According to r²SCAN, monoclinic MnPt₂Cu₆ (space group C2/m) has a Mn 3d projected DOS at the Fermi level (states/eV per Mn atom) of 0.26, a Pt 5d projected DOS at the Fermi level (states/eV per Pt atom) of 0.28 and a Cu 3d projected DOS at the Fermi level (states/eV per Cu atom) of 0.11.
According to r²SCAN+rVV10 with HSE06 band edges, P6/mmm TaB2(10-11) on F-43m AlP(110) (remark: this method failed a lab check: a barrier's change between two metals on one substrate) has an n-SBH of 0.52 eV and a p-SBH of 1.75 eV.
At the r²SCAN + SOC level, mobile electrons in monoclinic BaPd₂S₄ (space group P2₁/m) (remark: The undoped crystal's own electrons and holes change the coefficient by 10 μV/K or more up to 10¹⁸ per cm³ at 900 K, and the second set's often at heavier doping and lower temperature too. Those values hang on the gap, and on giving electrons and holes the same relaxation time. r2SCAN usually makes a gap too narrow. HSE06 gives these bands a gap of 1.78 eV) shows a S at carrier concentration 1e+18 cm⁻³ and T = 600 K of -576 uV/K, a S at carrier concentration 1e+19 cm⁻³ and T = 600 K of -379 uV/K, a S at carrier concentration 1e+20 cm⁻³ and T = 600 K of -190 uV/K and a S at carrier concentration 1e+21 cm⁻³ and T = 600 K of -57 uV/K.
At the r²SCAN level, orthorhombic Hf₂P (space group Pnnm) shows a bulk modulus B of 155 GPa.
At the r²SCAN+rVV10 level, Ag2SbTeSe2 (space group Cmc21) shows a principal component of the electric field gradient at the silver site of 5.65 ×10²¹ V/m², an electric field gradient asymmetry η at the silver nucleus of 0.33, a principal component of the electric field gradient at the antimony site of -7.74 ×10²¹ V/m², an electric field gradient asymmetry η at the antimony nucleus of 0.07, a magnitude of the Sb quadrupole coupling constant of 102 MHz and a Sb NQR frequency ν_NQR (highest line) of 30.4 MHz.
At the r²SCAN level, rhombohedral CaAl₂Sb₂O₇ (space group R32) (temp. 300 K) shows a force from third-order IFCs as % of that from second-order IFCs at classical thermal displacements of 16, a percentage contribution of four-phonon processes to the scattering of heat-carrying phonons of 7 and a coherence contribution to lattice thermal conductivity in percent of 4.
At the r²SCAN level, hexagonal Y₃Mg₃CuAgGa (space group P6̄) shows a n(Y 4d) per atom summed over filled states of 2.2, a centroid of the occupied Y 4d PDOS (E_F = 0) of -1.52 eV, a n(Cu 3d) per atom summed over filled states of 9.8, a centroid of the occupied Cu 3d PDOS (E_F = 0) of -3.07 eV, a n(Ag 4d) per atom summed over filled states of 9.8 and a centroid of the occupied Ag 4d PDOS (E_F = 0) of -5.25 eV.
At the r²SCAN level, tetragonal V₅W₄Mo (space group P4/mmm) shows an ε_2 at 0.5 eV excluding the intraband (Drude) term of 37, an ε_2 at 0.75 eV excluding the intraband (Drude) term of 27, an ε_2 at 1 eV excluding the intraband (Drude) term of 27, an ε_2 at 1.25 eV excluding the intraband (Drude) term of 24, an ε_2 at 1.5 eV excluding the intraband (Drude) term of 26 and an ε_2 at 2 eV excluding the intraband (Drude) term of 25.
At the r²SCAN level, the (011̄5) face of rhombohedral silver tantalate (space group R3c) (top layer a half layer of AgO, then O and Ta) shows a mean specific surface energy of 1.04 J m-2 and a directionally averaged mean tensile surface stress f of 0.7 N/m.
At the r²SCAN+U+rVV10 level, monoclinic Co₂In₂ZrTeO₁₀ (space group P2₁) shows a net spin moment of 0.00 Bohr magnetons per atom.
At the r²SCAN+rVV10 level, 6R-TaS2 (space group R3m) shows an energy of exfoliation of 24.5 meV/Å^2 and an exfoliation energy excluding the vdW contribution of 5.61 meV/Å^2.
At the r²SCAN+rVV10 level, rhombohedral Hg₄Te₃S (space group R3m) (remark: metallic, and in good metals electrons carry most of the heat) shows a Pugh ratio (K/G) of 3.74, a P-wave velocity V_P of 2.82 km/s, a transverse sound velocity of 1.25 km/s, a Debye sound velocity v_D of 1.41 km/s, a T_D of 132 K and a lower limit of lattice thermal conductivity of 0.29 W/(m K).
According to PBEsol, rhombohedral NaAg₂ScCl₆ (space group R3̄) (under uniaxial strain of +2% in the [11̄00] direction) has a lowest zone-center optical phonon frequency (negative if imaginary) of 35.86 cm^-1, an average ε_∞ of 3.877 and a directionally averaged long-wavelength refractive index of 1.969.
At the CAM-B3LYP level, CdSb-type zinc monoarsenide (structure from r2SCAN relaxation) shows a computed E_gap of 3.22 eV. Experimentally, ZnAs (Pbca) has a band gap of 0.9 eV (diffuse reflectance).
At the r²SCAN level, tetragonal Hf₂Al (space group I4/mcm) shows a computed E_gap of 0.00 eV.
According to r²SCAN, NaAgCdGeO4 (space group I-4) has an atomic volume of 14.6 Å³/atom.
According to r²SCAN+rVV10, MgTe (space group I4/m) has a n(Te 5s) per atom summed over filled states of 1.9, a centroid of the occupied Te 5s PDOS (E_VBM = 0) of -9.94 eV, a n(Te 5p) per atom summed over filled states of 5.4 and a centroid of the occupied Te 5p PDOS (E_VBM = 0) of -1.40 eV.
According to r²SCAN, tetragonal VPd₅Te (space group P4/mmm) has an average DOS within approximately ±0.4 eV of the Fermi level of 0.721 states/eV per atom and a maximum site-projected spin moment of 1.896 μ_B.
According to r²SCAN, orthorhombic Ti₂PS₁₀ (space group P2₁2₁2) has a r2SCAN-calculated gap in the absence of spin-orbit effects of 0.94 eV.
According to r²SCAN, Sc3ZnO (space group Pm-3m) has an E_f of -1.52 eV atom⁻¹.
At the r²SCAN with HSE06 band edges level, a N substitutional on S (NS) in tetragonal La₂Cu₂O₂TeS (space group P4mm) (remark: further charges may be stable) shows a number of unpaired spins in charge state 0 of 1 and a number of unpaired spins in charge state -1 of 0.00.
At the r²SCAN level, orthorhombic Ti₄Sb (space group Imma) shows a Weiss temperature of 47 K.
According to r²SCAN, hexagonal Hf₄AlC₂P (space group P6̄m2) has an absorptive part ε_2 of the interband dielectric function averaged from 800 to 2500 nm of 15.
At the r²SCAN+rVV10 level, Ni(001)/polar orthorhombic hafnia-type HfO₂(110) shows an interlayer distance at the interface of 1.99 Å.